Q: What does HSEsol give for a (100)-oriented film of MgZrSb (~11 Å thick, indexed on the ordered crystal's axes, outermost Mg replaced by Cd)?
A: The computed band gap is 0.00 eV.

Task: estimate the DFT-r2SCAN result for CoMnCr2Se6 [R3].
Answer: resistivity times mean free path along worst axis 62.4 ×10⁻¹⁶ Ω m² and spin polarisation of current 97 %

Task: estimate the DFT-r2SCAN result for HfZrTiNi4As4 [Pm].
Answer: shear modulus 69.2 GPa, Young's modulus 180 GPa, Poisson ratio 0.30, density 8.29 g/cm³, hydrostatic bulk modulus 147 GPa and universal anisotropy index 0.08

Task: estimate the DFT-r2SCAN result for CuGa3As2Te2 [P-4m2].
Answer: lowest optical phonon at the zone centre (negative if imaginary) 50.36 cm⁻¹, mean lattice thermal conductivity at 300 K 13.82 W/(m K), lattice thermal conductivity across the c axis at 300 K 15.61 W/(m K), lattice thermal conductivity along the c axis at 300 K 10.26 W/(m K) and mean lattice thermal conductivity at 300 K with a single isotope of each element 14.21 W/(m K)

Q: What does WC give for V4NbB4 [I4/m] (remark: doubtful: it includes the strain energy of another functional's geometry)?
A: The formation energy is -0.39 eV per atom.

Task: estimate the r2SCAN+rVV10 result for CuIBr5 [P-1].
Answer: mean Bader basin volume (Cu) 12.4 Å³, mean Bader basin volume (I) 29.2 Å³ and mean Bader basin volume (Br) 35.3 Å³

Task: estimate the DFT-r2SCAN result for CaAlTeO6 [P-31c].
Answer: electrons per atom (filled shells, O 2p) 5.0 and band centre from the Fermi level (filled shells, O 2p) -2.16 eV

Task: estimate the fully quasi-harmonic phonons in HSE06+D3 (with r2SCAN's k-mesh correction) result for B3 beryllium telluride.
Answer: mean linear thermal expansion at 300 K in the full quasi-harmonic approximation by HSE06 6.8 10⁻⁶/K
Experiment gives it a linear thermal expansion coefficient of 7.66 10⁻⁶/K (zinc blende, 300 K).

Task: estimate the DFT-r2SCAN result for La2MgCu4Al3 [P-4m2].
Answer: reflectance (450 nm) 55 %, reflectance (550 nm) 54 %, reflectance (633 nm) 58 % and reflectance (650 nm) 59 %

Task: estimate the DFT-r2SCAN result for Al4SiO8 [C2/m].
Answer: energy above hull 61 meV/atom, cohesive energy 6.40 eV/atom and density 3.55 g/cm³
In experiments on Al4.8Si1.2O9.6 (alloy, mullite, Pbam), the density is 3.12 g/cm³ (single crystal, X-ray density).

Task: estimate the MS-PBEl result for Lu2Ni3MnGe4 [P-4m2] (remark: doubtful).
Answer: magnetic moment 0.28 μB per atom

Q: What does r2SCAN+rVV10 give for SrLaAuSe3 [P2_1/m]?
A: The quadrupole coupling size (La) is 5.32 MHz and the highest NQR line (La) is 1.08 MHz.

Q: What does DFT-r2SCAN give for In4SeS [Amm2] (+1% (001) biaxial strain)?
A: The lattice constant a is 6.089 Å, the lattice constant b is 4.078 Å, the lattice constant c is 12.64 Å, the density is 6.033 g/cm³, the mean distance to the nearest neighbour is 2.828 Å and the shortest distance from In to its first shell of neighbours is 2.789 Å.

Q: What does DFT-HSE06 give for a vacant Si site complexed with an interstitial F atom (Va(Si)–F(i)) in zinc-blende SiGe (chemically ordered alloy) (remark: v_Si–F_i(0) can rearrange into a lower defect; v_Si–F_i(-1) can rearrange into a lower defect)?
A: The transition level above valence band (0/-1) is 0.62 eV and the transition level below conduction band (0/-1) is 0.48 eV.

Q: What does DFT-r2SCAN give for a self-trapped electron polaron in indium nitride (remark: no self-trapped carrier was found)?
A: The trapping energy is 0.00 eV.

Task: estimate the rVV10 result for ZnSnP2 [P-4m2] (+0.8% biaxial strain in the (001) plane).
Answer: computed band gap 0.48 eV
When unstrained ZnSnP2 (chalcopyrite, I-42d) is measured, the band gap is 1.45 eV.

Task: estimate the HSE06 with spin–orbit coupling result for the junction between InAlP (In content 62.5%) and In0.1875Ga0.8125As0.3125P0.6875 on a (001) GaAs substrate.
Answer: electron barrier from the first layer into the second -0.076 eV, hole barrier from the first layer into the second -0.366 eV, computed first layer's gap 2.185 eV and computed second layer's gap 1.743 eV

Task: estimate the DFT-r2SCAN result for TaNb2VO10 [Cm] (pressurized to 6 GPa).
Answer: electron effective mass 0.82 electron masses

Task: estimate the DFT-r2SCAN result for non-crystalline 63.6HfO2–15.6Al2O3–20.8SiO2 (mol%) (remark: a learned potential made the glass).
Answer: static dielectric constant 12.649

Q: What does DFT-r2SCAN give for Sr2GeO4 [I4/mmm] (+1% biaxial strain in the (001) plane)?
A: The lowest optical phonon at the zone centre (negative if imaginary) is 127.8 cm⁻¹, the mean lattice thermal conductivity at 300 K is 8.691 W/(m K), the lattice thermal conductivity across the c axis at 300 K is 8.925 W/(m K), the lattice thermal conductivity along the c axis at 300 K is 8.223 W/(m K) and the mean lattice thermal conductivity at 300 K with a single isotope of each element is 8.735 W/(m K).

Task: estimate the r2SCAN shifted to the HSE06 gap result for NaBCl4 [I-42m].
Answer: refractive index at long wavelengths 1.64, electronic permittivity 2.69, refractive index at 589 nm 1.66, birefringence at long wavelengths 0.010, birefringence at 589 nm 0.010 and Abbe number 55

Task: estimate the DFT-HSE06 result for CdInGaSe2Te2 [C2] (at 2 GPa).
Answer: computed smallest direct gap 1.855 eV

Task: estimate the DFT-r2SCAN result for CaIr2Si2 [P4/nmm].
Answer: unscreened plasma energy of free electrons 4.22 eV, least unscreened plasma energy over polarisations 2.24 eV, lowest plasmon 19.13 eV, plasmonic quality −ε1/ε2 at 633 nm 0.25, sunlight absorbed by an opaque piece 40 % and daylight through a 10 nm film 33 %

Q: What does DFT-r2SCAN give for YBi3V4O16 [C222]?
A: The largest Pockels coefficient is 2.03 pm/V, the largest n3r is 19.7 pm/V and the largest n3r over the permittivity along the field is 0.50 pm/V.

Q: What does r2SCAN+rVV10 give for BaSc2P2 [P-3m1]?
A: The field gradient Vzz (Ba) is -7.46 ×10²¹ V/m², the field gradient's asymmetry (Ba) is 0.08, the quadrupole coupling size (Ba) is 42.6 MHz, the highest NQR line (Ba) is 21.3 MHz, the field gradient Vzz (Sc) is -1.24 ×10²¹ V/m² and the field gradient's asymmetry (Sc) is 0.70.

Task: estimate the r2SCAN with HSE06 band edges result for largely disordered AuLa on a-Al2O3 (remark: a learned potential made the glass; doubtful).
Answer: hole barrier 4.939 eV

Task: estimate the DFT-r2SCAN result for the (11-20) surface of MnRh3Ga2 [P-3m1] (6.3 Å film).
Answer: density of states within about 0.2 eV of the Fermi level 0.519 states/eV per atom, spin polarisation near the Fermi level 25.77 % and largest spin moment on one atom 4.128 μB

Task: estimate the r2SCAN+rVV10 result for neodymium diantimonide [Cmce].
Answer: wavelength (dip in reflectance) 480 nm and reflectance (dip in reflectance) 40 %

Q: What does DFT-r2SCAN give for MnSn [P6/mmm]?
A: The log moment slope with log volume is 0.94 and the hydrostatic bulk modulus is 62.7 GPa.

Task: estimate the DFT-PBEsol result for GaAl2N3 [P3m1] (at 1.5 GPa).
Answer: computed smallest direct gap 3.005 eV
In experiments on GaAl2N3 (alloy, P63mc), the band gap is 4.87 eV (film, optical transmittance and reflectance).

Task: estimate the r2SCAN+rVV10 shifted to the HSE06 gap result for Ba3P2 [Ia-3].
Answer: refractive index at long wavelengths 2.49, electronic permittivity 6.22, refractive index at 589 nm 3.11, onset of direct absorption at 1 per μm 2.20 eV, computed onset above band gap 0.56 eV and onset of direct absorption at 10 per μm 2.33 eV

Task: estimate the r2SCAN+rVV10 with HSE06 band edges result for W-site vanadium in WMoTe2Se2 [P-6m2].
Answer: transition level above valence band (0/-1) 0.07 eV and transition level below conduction band (0/-1) 0.98 eV